{"formula": "Zn3BeN2O", "sg": "P4/mmm", "xc": "SevenNet-0 (machine-learned potential)", "lowest zone-center optical phonon frequency (negative if imaginary) [1/cm]": 87.19}
{"formula": "Y3Pd4Zn2 intermetallic", "sg": "C2/m", "xc": "r2SCAN", "Y 4d contribution to N(E_F) in states per eV per Y atom": 0.85, "Pd 4d contribution to N(E_F) in states per eV per Pd atom": 0.14, "Zn 3d contribution to N(E_F) in states per eV per Zn atom": 0.008}
{"formula": "rock-salt ZrC", "sg": "Fm-3m", "xc": "LDA", "heat of formation [eV/atom]": -1.0, "measured": "formation enthalpy = -197 kJ/mol (cubic)"}
{"formula": "yttrium bismuth sulfide YBi3S6", "sg": "P21/m", "xc": "r2SCAN+rVV10", "a-axis lattice thermal conductivity at room temperature (r2SCAN, phonon BTE) [W/mK]": 1.09, "lattice thermal conductivity along the b axis at room temperature (BTE, r2SCAN) [W/mK]": 2.76, "κ_ph ∥ c (300 K, BTE, r2SCAN) [W/mK]": 0.90, "κ-weighted median phonon MFP (r2SCAN, BTE, 300 K) [nm]": 15.3, "mean κ_lat at room temperature with no phonon–isotope scattering (r2SCAN phonon BTE) [W/mK]": 1.61, "proportion of heat-carrying phonon scattering due to four-phonon interactions in an r2SCAN BTE calculation at room temperature [%]": 7.4}
{"formula": "Ba4W2SO7", "sg": "C2/m", "xc": "r2SCAN", "density of states within about 0.4 eV of the Fermi energy [states/eV per atom]": 0.319}
{"formula": "Sc6NiRh", "sg": "I4/mmm", "xc": "r2SCAN", "spectral extent of optical hyperbolicity [eV]": 0.00, "average imaginary part of the interband relative permittivity (800–2500 nm)": 32}
{"formula": "Ca5Cu2In intermetallic", "sg": "Fmmm", "case": "neutral V_In, relative to the pure elements, supercell of 32 atoms", "xc": "r2SCAN", "E_form [eV]": 2.0}
{"formula": "HfSn on BAs(001)", "xc": "r2SCAN with HSE06 band edges", "remark": "this method failed its lab check", "n-type barrier height [eV]": 1.12, "p-type barrier height [eV]": 0.64}
{"formula": "SrNb(BO3)2", "sg": "P-1", "xc": "r2SCAN shifted to the HSE06 gap", "zero-frequency electronic refractive index": 1.83, "electronic dielectric constant": 3.37, "n(589 nm)": 2.04, "long-wavelength birefringence": 0.141, "589 nm birefringence": 0.462, "direct absorption onset at α = 1 μm⁻¹ [eV]": 2.07}
{"formula": "Y2Ru3Ge5", "sg": "Ibam", "case": "electrons", "xc": "r2SCAN+SOC", "remark": "The undoped crystal's own electrons and holes change the coefficient by 10 μV/K or more up to 10²¹ per cm³ at 300 K, up to 10²¹ at 600 K and up to 10²¹ at 900 K, and the second set's often at heavier doping and lower temperature too. Those values, of which some even have their sign reversed, hang on the overlap, and on giving electrons and holes the same relaxation time. HSE06 gives these bands no gap", "thermoelectric power (TEP) at room temperature with doping of 1e+18 per cubic centimetre [μV/K]": 6, "thermoelectric power (TEP) at room temperature with doping of 1e+19 per cubic centimetre [μV/K]": 5, "thermoelectric power (TEP) at room temperature with doping of 1e+20 per cubic centimetre [μV/K]": -7, "thermoelectric power (TEP) at room temperature with doping of 1e+21 per cubic centimetre [μV/K]": -19}
{"formula": "a-Zr0.65Ta0.35O2.17", "xc": "r2SCAN+rVV10", "remark": "a learned potential made the glass", "minimum thermal conductivity at room temperature (Cahill-Pohl model) [W/mK]": 0.97, "high-temperature limit of the Cahill-Pohl minimum thermal conductivity [W/mK]": 1.1, "longitudinal wave velocity [km/s]": 5.20, "v_T [km/s]": 2.73}
{"formula": "indium chromium oxide In3CrO6", "sg": "Ia-3", "xc": "HSE06", "theoretical minimum direct energy gap [eV]": 3.25}
{"formula": "RbCe2Br7", "sg": "Cmmm", "xc": "r2SCAN+U", "number of 4p electrons per rubidium atom in filled states": 6.0, "occupied Rb 4p band centre relative to the VBM [eV]": -10.71, "number of 5d electrons per cerium atom in filled states": 1.6, "number of 4f electrons per cerium atom in filled states": 1.2, "occupied Ce 4f band centre relative to the VBM [eV]": -0.17, "number of 4p electrons per bromine atom in filled states": 5.4}
{"formula": "gadolinium protactinium telluride GdPaTe4", "sg": "Imm2", "xc": "r2SCAN+rVV10", "number of 5s electrons per tellurium atom in filled states": 1.7, "occupied Te 5s band center relative to the Fermi level [eV]": -11.52, "number of 5p electrons per tellurium atom in filled states": 4.2, "occupied Te 5p band center relative to the Fermi level [eV]": -3.18}
{"formula": "Sc3Au4Ga4 intermetallic", "sg": "Immm", "xc": "r2SCAN", "real part of the dielectric constant at a wavelength of 633 nm": 0.80, "imaginary part of the dielectric constant at a wavelength of 633 nm": 15}
{"formula": "lanthanum magnesium tungsten oxide La2MgWO6", "sg": "P-1", "xc": "r2SCAN+U", "stiffness coefficient c11 [GPa]": 224, "stiffness coefficient c12 [GPa]": 89.9, "stiffness coefficient c13 [GPa]": 128, "stiffness coefficient c22 [GPa]": 259, "stiffness coefficient c23 [GPa]": 114, "stiffness coefficient c33 [GPa]": 280}
{"formula": "hafnium chromium boride Hf2CrB6", "sg": "P6/mmm", "xc": "r2SCAN", "modulus of elasticity in shear [GPa]": 227, "Young modulus [GPa]": 518, "Poisson's ratio (μ)": 0.14, "density [g/cm3]": 9.37, "bulk modulus B [GPa]": 238, "universal elastic anisotropy index": 0.13}
{"formula": "Sc3CoRu2 intermetallic", "sg": "P4/mmm", "xc": "r2SCAN", "bulk modulus B_0 [GPa]": 130}
{"formula": "1T-TaS2", "case": "+2.4% [11-20] uniaxial strain", "xc": "r2SCAN+D3(BJ)", "remark": "without LO-TO splitting", "highest Γ-point phonon frequency [1/cm]": 378, "measured": "unstrained TaS2 (2H, P63/mmc): highest zone-centre phonon = 400 cm⁻¹ (Raman spectroscopy)"}
{"formula": "chromium iron arsenide CrFeAs", "sg": "P-62m", "xc": "r2SCAN", "NN Fe–As separation [Å]": 2.42, "NN Cr–As separation [Å]": 2.58}
{"formula": "GeV3O9", "sg": "Cc", "xc": "r2SCAN+U", "NN V–O separation [Å]": 1.68, "NN Ge–O separation [Å]": 1.86}
{"formula": "KNaNb2O6", "sg": "R3m", "xc": "PBEsol", "remark": "doubtful: the cell and its end members may not have kept one structure", "mixing energy relative to KNbO3 and NaNbO3 in the R3m structure [meV/atom]": 2.249}
{"formula": "NaNCO", "sg": "R3m", "case": "4 GPa", "xc": "HSE06@PBE", "theoretical E_g (direct) [eV]": 6.233}
{"formula": "MoSeS", "sg": "P-3m1", "case": "F_Se", "xc": "DD-RSH-CAM", "transition level ε(+/0) measured from the VBM [eV]": 0.24, "donor ionization energy (+/0) [eV]": 1.04}
{"formula": "calcium aluminum arsenide CaAl2As2", "sg": "R-3m", "xc": "r2SCAN", "density [g/cm3]": 3.478, "nearest-neighbor distance averaged over all atoms [Å]": 2.615, "a-axis length [Å]": 3.977, "c lattice constant [Å]": 25.50, "average distance from the Al site to its 4 nearest neighbors [Å]": 2.530}
{"formula": "Cu2NiSn", "sg": "P4/mmm", "xc": "HSE06", "density of states within about 0.2 eV of the Fermi energy [states/eV per atom]": 0.294, "average electron speed at the Fermi level [10⁵ m/s]": 10.14}
{"formula": "Lu4Zr3O12", "sg": "P-1", "xc": "r2SCAN", "hole eff. mass (26° from [11−1]) [m₀]": 8.3, "hole eff. mass (12° from [111]) [m₀]": 14, "hole eff. mass (20° from [1−10]) [m₀]": 18}
{"formula": "LuMoO4F", "sg": "P21/c", "xc": "HSE06", "heat of formation [eV/atom]": -2.9}
{"formula": "calcium manganese oxide CaMn4O6", "sg": "P21", "xc": "r2SCAN+U and HSE06", "remark": "signs depend on the cell's orientation", "piezoelectric constant d34 [pC/N]": -1.9, "piezoelectric constant d36 [pC/N]": -2.7}
{"formula": "rubidium silver barium bromide RbAgBaBr4", "sg": "P21/m", "xc": "HSE06", "theoretical minimum direct energy gap [eV]": 4.11, "theoretical electronic band gap E_g with SOC included [eV]": 4.06}
{"formula": "potassium magnesium gold telluride KMgAuTe2", "sg": "Cmme", "xc": "r2SCAN+rVV10 shifted to the HSE06 gap", "zero-frequency electronic refractive index": 2.45, "electronic dielectric constant": 5.99, "n(589 nm)": 2.65, "long-wavelength birefringence": 0.157, "589 nm birefringence": 0.172, "direct absorption onset at α = 1 μm⁻¹ [eV]": 2.96}
{"formula": "Zn3Al5", "sg": "P4/mmm", "case": "(100) surface, ending in Al (out of Zn2Al2) over 2 Al (out of ZnAl3), ZnAl2 (out of Zn2Al2) and ZnAl3 and, on the other side, ending in Zn (out of Zn2Al2) over ZnAl (out of ZnAl3), Zn2Al (out of Zn2Al2) and ZnAl3", "xc": "r2SCAN", "averaged surface energy E_surf [J/m^2]": 0.97, "tensile surface stress averaged over both faces and all in-plane directions [N/m]": 1.7}